an estimate of Ce³⁺'s light (PBEsol ΔSCF and a learned potential's force constants) run on KGd(CO3)2 (C2/c) finished: estimated ΔE_Stokes(Ce³⁺) = 0.27 eV, estimated FWHM of each of the two Ce³⁺ emission bands at 300 K = 221 meV
PBEsol run on CaCoNiGe2 (I-4m2) (remark: without LO-TO splitting) finished: highest Γ-point phonon frequency = 279 cm⁻¹
r2SCAN run on triclinic Nd2MoO10Se2 (No. 2), T = 300 K finished: cutoff frequency for 50% of the phonon heat transport = 44 cm⁻¹, cutoff frequency for 90% of the phonon heat transport = 125 cm⁻¹
r2SCAN+rVV10 run on orthorhombic Nb3B4 (001)/cubic K2PdCl6 (110) junction (remark: this method failed a lab check: work of separation) finished: work of separation per unit area = 2.53 J/m2
HISS run on LaCu2SnSb (Cmme), Zn substituting for Cu (5-fold site), 1 in 12 finished: density of states within about 0.4 eV of the Fermi energy = 0.160 states/eV per atom
r2SCAN+rVV10 with HSE06 band edges run on orthorhombic LaTlGeSe4 (No. 61), vanadium substituting for Ge, under the most favorable growth conditions for the defect finished: defect formation energy at mid-gap = 0.66 eV
HSE06 run on tetragonal Cr2GaO6 (No. 136) finished: calculated single-spin-channel band gap = 3.48 eV
PBEsol run on triclinic CdHBr (No. 1) finished: orientationally averaged electronic relative permittivity εr,∞ = 3.719, directionally averaged long-wavelength refractive index = 1.928
r2SCAN with HSE06 band edges run on Si (001) with an Y3Si5 overlayer, with interfacial Be (remark: this method failed its lab check) finished: electron barrier height = 0.34 eV, hole barrier height = 0.78 eV
r2SCAN run on amorphous Al0.85Sc0.09Zr0.06O1.53 (remark: a learned potential made the glass) finished: zero-frequency dielectric constant = 9.925
r2SCAN run on Cu2HgPbSe2Te2 (C2), -1% uniaxial strain along [001] finished: calculated VBM–CBM gap = 0.00 eV
r2SCAN+rVV10 run on rhombohedral Pd2La2Se (No. 166) finished: ΔHf = -1.34 eV/atom
r2SCAN run on orthorhombic InNi5Y12 (No. 71) finished: NN Ni–Ni separation = 2.43 angstrom, minimum Y–Ni interatomic distance = 2.67 angstrom, minimum Y–In interatomic distance = 3.36 angstrom
r2SCAN+rVV10 shifted to the HSE06 gap run on GeSi2As3 (C2/m) finished: refractive index (589 nm, 43° from c) = 3.83, RI at 589 nm (along b) = 3.84, index of refraction at 589 nm along a principal axis tilted 27° from a = 3.86
r2SCAN run on orthorhombic Ni2Nb (No. 71) finished: density of states within about 0.2 eV of the Fermi energy = 0.692 states/eV per atom, mean magnitude of the group velocity on the Fermi surface = 3.760 10⁵ m/s
HSE06 + spin-orbit coupling run on GaSb/In0.0625Al0.9375As0.3125Sb0.6875 on GaSb(001) finished: electron barrier from the first layer into the second layer = 0.300 eV, hole barrier from the first layer into the second layer = 0.521 eV, calculated band gap Eg of the first layer = 0.589 eV, calculated band gap Eg of the second layer = 1.411 eV
HSE06 run on orthorhombic AuSmBaTe3 (No. 63) (remark: 4f levels left out) finished: calculated direct band gap = 1.42 eV, calculated SOC-corrected band gap = 0.93 eV, calculated smallest direct gap including spin–orbit coupling (SOC) = 1.23 eV
r2SCAN+rVV10 run on F-43m CdS(110) on Fm-3m K2Pt(110) finished: work of separation per unit area = 0.76 J/m2, shortest interfacial contact distance = 2.62 angstrom, interface dipole potential step ΔV = 1.76 eV
TM run on rhombohedral TaGd6O12 (No. 148) finished: density of states within about 0.4 eV of the Fermi energy = 0.244 states/eV per atom, spin polarization ratio near the Fermi energy = 95.13 %, highest spin magnetic moment among all atomic sites = 6.713 Bohr magnetons
HSEsol run on Pd2B (Pnnm), Al substituting for Pd, 1 in 16 finished: density of states within about 0.4 eV of the Fermi energy = 0.189 states/eV per atom
r2SCAN+rVV10 run on RbPbAs (P3m1) finished: energy spacing of the two uppermost valence bands = 0.54 eV
HSE06 run on orthorhombic GaMgSr (No. 62) (remark: doubtful: it includes the strain energy of another functional's geometry) finished: ΔHf = -0.33 eV/atom
HSE06 run on ullmannite-type NiSbSe finished: calculated SOC-corrected band gap = 0.00 eV
r2SCAN run on hexagonal Nb4GeC2N (No. 187) finished: reflectance at a wavelength of 450 nm = 50 %, reflectance at a wavelength of 550 nm = 52 %, reflectance at a wavelength of 633 nm = 54 %, reflectance at a wavelength of 650 nm = 54 %